TaAlN2 (P3m1) | MACE-MPA-0 (machine-learned potential) | lowest optical phonon at the zone centre (negative if imaginary): 158.7 cm⁻¹
rocksaline MgMoN2, at 4 gigapascals | DFT (PBEsol) | lowest optical phonon at the zone centre (negative if imaginary): 126.5 cm⁻¹ | mean lattice thermal conductivity at 300 K: 60.97 W/(m K) | lattice thermal conductivity across the c axis at 300 K: 75.38 W/(m K) | lattice thermal conductivity along the c axis at 300 K: 32.14 W/(m K) | mean lattice thermal conductivity at 300 K with a single isotope of each element: 76.57 W/(m K)
ceria (cerium dioxide) (Fm-3m, cubic), (001) biaxial strain, ε = +1.5% | DFT (PBEsol) | lowest optical phonon at the zone centre (negative if imaginary): 261.8 cm⁻¹
hcp Re (P63/mmc), at 4 GPa | EAM (force field) | lowest optical phonon at the zone centre (negative if imaginary): 126.8 cm⁻¹
RhIrAgCu (P3m1) | DFT (PBEsol) | lowest optical phonon at the zone centre (negative if imaginary): 57.50 cm⁻¹ | resistivity from phonons at 300 K (in the basal plane): 11.73 μΩ cm | resistivity from phonons at 300 K (along c): 12.90 μΩ cm | electron-phonon coupling constant λ: 0.296 | electrons' mean free path at 300 K: 7.272 nm
hcp metallic lead | DFT (PBEsol) | lowest optical phonon at the zone centre (negative if imaginary): 22.64 cm⁻¹
NbRuAl2 intermetallic (I-4m2, tetragonal) | SevenNet-0 (machine-learned potential) | lowest optical phonon at the zone centre (negative if imaginary): 86.08 cm⁻¹
WMoC (tungsten molybdenum carbide) (P3m1, trigonal) | DFT (r2SCAN) | lowest optical phonon at the zone centre (negative if imaginary): 159.8 cm⁻¹ | resistivity from phonons at 300 K (in the basal plane): 17.16 μΩ cm | resistivity from phonons at 300 K (along c): 10.02 μΩ cm | electron-phonon coupling constant λ: 0.560 | electrons' mean free path at 300 K: 5.822 nm
antifluorite magnesium stannide (Fm-3m, cubic), (001) biaxial strain, ε = -1% | PET-OMat-S (machine-learned potential) | lowest optical phonon at the zone centre (negative if imaginary): 178.1 cm⁻¹
GeSi3 (P-4m2, tetragonal), shear strain of +1.5% between the [110] and [001] directions | DFT (PBEsol) | lowest optical phonon at the zone centre (negative if imaginary): 113.5 cm⁻¹ | mean lattice thermal conductivity at 300 K: 65.01 W/(m K) | lattice thermal conductivity across the c axis at 300 K: 68.70 W/(m K) | lattice thermal conductivity along the c axis at 300 K: 57.64 W/(m K) | mean lattice thermal conductivity at 300 K with a single isotope of each element: 71.81 W/(m K); vs experimental value: Si0.75Ge0.25 (alloy, amorphous): thermal conductivity = 0.76 W/(m K) (film, differential 3-omega), thermal conductivity = 0.76 W/(m K) (298 K, cross-plane, sputtered film), thermal conductivity = 0.76 W/(m K) (298 K, sputtered film, out-of-plane)
MoCo2Ag (P4/mmm) | DFT (PBEsol) | lowest optical phonon at the zone centre (negative if imaginary): 78.10 cm⁻¹
GaAlP2 (R3m), on the lattice of InAlP2 | DFT (PBEsol) | lowest optical phonon at the zone centre (negative if imaginary): 100.4 cm⁻¹
cubic lithium antimonide, shear strain of +3.6% between the [001] and [110] directions | DFT (PBEsol) | lowest optical phonon at the zone centre (negative if imaginary): 162.2 cm⁻¹
β-sodium azide, at 6 gigapascals | DFT (PBEsol) | lowest optical phonon at the zone centre (negative if imaginary): 147.4 cm⁻¹
K2CdCl4 (potassium cadmium chloride) (I4/mmm, tetragonal) | PET-OMat-S (machine-learned potential) | lowest optical phonon at the zone centre (negative if imaginary): -26.78 cm⁻¹
Cu2RhAg (P3m1) | DFT (PBEsol) | lowest optical phonon at the zone centre (negative if imaginary): 66.46 cm⁻¹ | resistivity from phonons at 300 K (in the basal plane): 9.145 μΩ cm | resistivity from phonons at 300 K (along c): 13.97 μΩ cm | electron-phonon coupling constant λ: 0.306 | electrons' mean free path at 300 K: 10.08 nm
rock-salt scandium arsenide, (001)-plane biaxial strain: +2.4%, cell clamped out of plane | DFT (PBEsol) | lowest optical phonon at the zone centre (negative if imaginary): 214.1 cm⁻¹ | resistivity from phonons at 300 K (in the basal plane): 18.41 μΩ cm | resistivity from phonons at 300 K (along c): 15.79 μΩ cm | electron-phonon coupling constant λ: 0.126 | electrons' mean free path at 300 K: 24.65 nm; vs experimental value: unstrained ScAs (Fm-3m): resistivity = 219 μΩ cm (powder, 300 K, four-lead)
LaYO3 (P3m1) | DFT (PBEsol) | lowest optical phonon at the zone centre (negative if imaginary): 119.6 cm⁻¹ | mean lattice thermal conductivity at 300 K: 4.951 W/(m K) | lattice thermal conductivity across the c axis at 300 K: 4.895 W/(m K) | lattice thermal conductivity along the c axis at 300 K: 5.063 W/(m K) | mean lattice thermal conductivity at 300 K with a single isotope of each element: 4.952 W/(m K)
GaAl2As3 (gallium aluminum arsenide) (Imm2, orthorhombic) | GFN1-xTB (tight binding) | lowest optical phonon at the zone centre (negative if imaginary): 61.33 cm⁻¹
rock-salt SrS (Fm-3m), +4.5% biaxial strain in the (111) plane, other dimensions held | DFT (PBEsol) | lowest optical phonon at the zone centre (negative if imaginary): 147.1 cm⁻¹ | mean electronic relative permittivity: 4.683 | long-wavelength refractive index (mean over directions): 2.164 | birefringence (extraordinary less ordinary index): -0.018; vs experimental value: unstrained SrS (Fm-3m): refractive index = 2.107 (at 589 nm, 298 K); unstrained SrS (rock-salt, Fm-3m): electronic permittivity = 4.36
ScInN2 (scandium indium nitride) (P4/mmm, tetragonal), at 6 gigapascals | DFT (PBEsol) | lowest optical phonon at the zone centre (negative if imaginary): 155.3 cm⁻¹ | mean lattice thermal conductivity at 300 K: 22.17 W/(m K) | lattice thermal conductivity across the c axis at 300 K: 23.42 W/(m K) | lattice thermal conductivity along the c axis at 300 K: 19.68 W/(m K) | mean lattice thermal conductivity at 300 K with a single isotope of each element: 22.20 W/(m K)
TaIr2Al (P4/mmm) | DFT (PBEsol) | lowest optical phonon at the zone centre (negative if imaginary): 104.8 cm⁻¹ | resistivity from phonons at 300 K (along c): 6.886 μΩ cm | electron-phonon coupling constant λ: 0.439 | electrons' mean free path at 300 K: 18.31 nm
LiIS3 (P63, hexagonal) | PBEsol+D3 | lowest optical phonon at the zone centre (negative if imaginary): 11.36 cm⁻¹
zinc-blende aluminium phosphide, (110) biaxial strain, ε = +0.8% | PET-OMAD-S (machine-learned potential) | lowest optical phonon at the zone centre (negative if imaginary): 424.0 cm⁻¹ | mean lattice thermal conductivity at 300 K: 83.89 W/(m K) | mean lattice thermal conductivity at 300 K with a single isotope of each element: 83.89 W/(m K); vs experimental value: unstrained AlP (zincblende, F-43m): thermal conductivity = 0.9 W/(cm K), or 90 W/(m K)
D022 titanium trialuminide, at 9 gigapascals | DFT (PBEsol) | lowest optical phonon at the zone centre (negative if imaginary): 225.9 cm⁻¹ | resistivity from phonons at 300 K (in the basal plane): 7.912 μΩ cm | resistivity from phonons at 300 K (along c): 8.431 μΩ cm | electron-phonon coupling constant λ: 0.144 | electrons' mean free path at 300 K: 18.26 nm; vs experimental value: TiAl3 (I4/mmm): resistivity = 20 μΩ cm (film, approximate value)
Mg3PbSe4 (magnesium lead selenide) (P-43m, cubic) | PET-OMat-S+D3(BJ) (machine-learned potential) | lowest optical phonon at the zone centre (negative if imaginary): 48.92 cm⁻¹ | mean lattice thermal conductivity at 300 K: 0.780 W/(m K) | mean lattice thermal conductivity at 300 K with a single isotope of each element: 0.790 W/(m K)
Co3NiSiSn (P3m1, trigonal) | SevenNet-0 (machine-learned potential) | lowest optical phonon at the zone centre (negative if imaginary): 105.1 cm⁻¹
ScInAl2N4 (P4mm) | DFT (PBEsol) | lowest optical phonon at the zone centre (negative if imaginary): 52.95 cm⁻¹
NaAsNI (R3m, rhombohedral) | PET-MAD-S 1.6 (machine-learned potential) | lowest optical phonon at the zone centre (negative if imaginary): -129.7 cm⁻¹
TaO (tantalum monoxide) (Pm-3m, cubic) | DFT-LDA | lowest optical phonon at the zone centre (negative if imaginary): 119.6 cm⁻¹
hcp Cd (P63/mmc), +1.6% uniaxial strain along [0001] | PET-OMat-S (machine-learned potential) | lowest optical phonon at the zone centre (negative if imaginary): 28.27 cm⁻¹
AlAs (aluminum arsenide), -1% axial strain in the [111] direction | DFT (PBEsol) | lowest optical phonon at the zone centre (negative if imaginary): 355.0 cm⁻¹ | mean lattice thermal conductivity at 300 K: 74.31 W/(m K) | lattice thermal conductivity across the c axis at 300 K: 75.06 W/(m K) | lattice thermal conductivity along the c axis at 300 K: 72.81 W/(m K) | mean lattice thermal conductivity at 300 K with a single isotope of each element: 74.31 W/(m K); vs experimental value: unstrained AlAs (F-43m): thermal conductivity = 0.8 W/(cm K) (300 K), thermal conductivity = 84 W/(m K) (bulk, approximate value)